First-principles data

Q: What does r²SCAN give for LaAg₂Al₂ (I4/mmm)?
A: The formation energy from the elements is -0.37 eV atom⁻¹.

Q: What does PET-OMAD-S+D3(BJ) (machine-learned potential) give for SrCaMgPAs (Cmc2₁) (biaxially strained by +1.2% in the (100) plane)?
A: The cell volume per atom is 24.3 Å^3/atom.

Task: estimate the r2SCAN with HSE06 band edges result for aluminum substituting for hafnium in ordered Hf₀.₇₅Zr₀.₂₅O₂ (I4̄2m) (2a site at x = 0, y = 0, z = 0, growth conditions giving the lowest defect formation energy).
Answer: defect formation energy ΔHD,q (q = 0, EF = EV) 2.45 eV and defect formation energy ΔHD,q (q = -1, EF = EV) 3.44 eV

Q: What does r²SCAN give for Cs₂LiPO₄ (F4̄3m)?
A: The B0 is 51 GPa.

Task: estimate the r²SCAN result for a EuHg₇Zn₈Se₈S₈(011̄8) slab (R3m).
Answer: γ_surf 0.34 J m⁻²

Q: What does EV93 give for Pd₄Ni₄Pt (I4/mmm)?
A: The total magnetic moment per atom is 0.54 μB/atom.

Q: What does r2SCAN+rVV10 and r2SCAN give for BiO(IO₃) (bismuthyl iodate) (Pca2₁)?
A: The elastic stiffness C44 is 43.6 GPa, the elastic stiffness C55 is 35.2 GPa and the elastic stiffness C66 is 38.7 GPa.

Q: What does r²SCAN give for SrAgAl (Pnma)?
A: The reflectance at a wavelength of 450 nm is 64 %, the reflectance at a wavelength of 550 nm is 63 %, the reflectance at a wavelength of 633 nm is 58 % and the reflectance at a wavelength of 650 nm is 58 %.

Task: estimate the ensemble Monte Carlo (on r2SCAN's valleys corrected by HSE06) result for LiInGaAsTe₂ (Imm2) (bands: hse06, direction: fastest, kelvin: 300, field: 100, length: 50).
Answer: electron peak velocity v_peak 1.35 10⁷ cm/s, E-field to attain 90% of max. electron velocity 11 kV/cm, electron velocity roll-off from the peak field Ep to 2E_p 14 %, electron drift velocity under an applied field of 100 kV/cm 0.82 10⁷ cm/s, average energy per electron in an electric field of 100 kV/cm 0.670 eV and electron v_avg from x = 0 to 50 nm under an applied field of 100 kV/cm 2.98 10⁷ cm/s

Task: estimate the r2SCAN+rVV10 result for the (0001) surface of 2H-MoSe2 (P63/mmc) (ending in Se over Mo, from the bulk band edges).
Answer: E_vac − E_CBM 4.15 eV

Task: estimate the HSE06 result for La₃Co₂O₉ (Cc).
Answer: largest sphere-integrated Co moment magnitude 1.49 Bohr magnetons and largest sphere-integrated O moment magnitude 0.23 Bohr magnetons

Q: What does r2SCAN+rVV10 give for Ba8Rh3Se (R-3m) (remark: metallic, and in good metals electrons carry most of the heat)?
A: The bulk modulus divided by modulus of rigidity is 1.95, the longitudinal sound velocity vL is 2.16 km/s, the sound velocity vT (shear mode) is 1.19 km/s, the average acoustic velocity is 1.33 km/s, the Debye temperature θD is 113 K and the minimum lattice thermal conductivity κ_min is 0.20 W m-1 K-1.

Task: estimate the r2SCAN+U+rVV10 result for Rb3CuCd2Cl9 (C2/m).
Answer: average QTAIM charge of Rb 0.88 e, average QTAIM charge of Cu 1.05 e, average QTAIM charge of Cd 1.23 e and average QTAIM charge of Cl -0.68 e

Q: What does r²SCAN give for TiRh₃Ge₂ (P6₃/mmc)?
A: The D(EF) is 0.38 per eV per atom.

Task: estimate the r²SCAN result for a BaMgPdPtO₆(0001) slab (P3̄1m) (remark: may be polar).
Answer: γ_surf 1.47 J m⁻²

Q: What does r²SCAN give for Cu₂SnS₃ (dicopper tin trisulfide) (Cmc2₁) (calculated at 300 K)?
A: The κL ∥ a (within one 100 nm grain) is 3.2 W m-1 K-1, the lattice thermal conductivity along the b axis within a single 100 nm grain is 3.0 W m-1 K-1 and the single-grain lattice thermal conductivity κl (c axis, 100 nm grain) is 3.5 W m-1 K-1.

Q: What does r2SCAN+rVV10 give for a configurationally random alloy of LaₓY₁₋ₓAgSb₂ (x = 0.75) (P4/nmm)?
A: The formation energy from the elements is -0.82 eV atom⁻¹.

Task: estimate the r2SCAN+rVV10 with HSE06 band edges result for YScO₃(001) with a FeCo(110) overlayer (remark: this method failed a lab check: a barrier's change between two metals on one substrate).
Answer: n-type Schottky barrier 3.11 eV and p-type Schottky barrier 3.19 eV

Q: What does r2SCAN+rVV10 with HSE06 band edges give for C vacancy in C12H10CdN2O8 (P2/c) (site 4g at 0.44 0.29 0.53, in equilibrium with the phases into which the crystal would decompose)?
A: The defect formation energy E^f for a mid-gap Fermi level is 0.51 eV.

Q: What does PET-OMat-S (machine-learned potential) give for CsKSe (P4₂/mmc)?
A: The formation energy from the elements is -1.06 eV atom⁻¹.

Q: What does r2SCAN+rVV10 give for ZnIn₂Te₂Se₂ (P1) (calculated at 600 K)?
A: The percentage ratio of third-order to harmonic forces under classical thermal sampling is 28, the Γ_4ph as a percentage of Γ_total for heat-carrying phonons is 16 and the coherences' conductivity κC as a percentage of total lattice thermal conductivity is 4.

Task: estimate the HSE06 result for ordered GeSe₀.₅S₀.₅ (P1̄).
Answer: calculated bandgap 1.54 eV
Experiment gives GeSe0.5S0.5 (alloy, Pnma) a band gap of 1.28 eV (optical absorption).

Q: What does r²SCAN give for Ba₈Pd₅Au (I4̄) (remark: metallic, and in good metals electrons carry most of the heat)?
A: The bulk modulus divided by modulus of rigidity is 2.46, the longitudinal sound velocity vL is 2.53 km/s, the sound velocity vT (shear mode) is 1.30 km/s, the average acoustic velocity is 1.46 km/s, the Debye temperature θD is 133 K and the minimum lattice thermal conductivity κ_min is 0.27 W m-1 K-1.

Task: estimate the r²SCAN result for a-B₁₁Co₂₄Fe₆₅ (remark: a learned potential made the glass).
Answer: isochoric specific heat capacity from harmonic phonons at 500 K 0.463 J/(g K) and isochoric specific heat capacity from harmonic phonons at 600 K 0.469 J/(g K)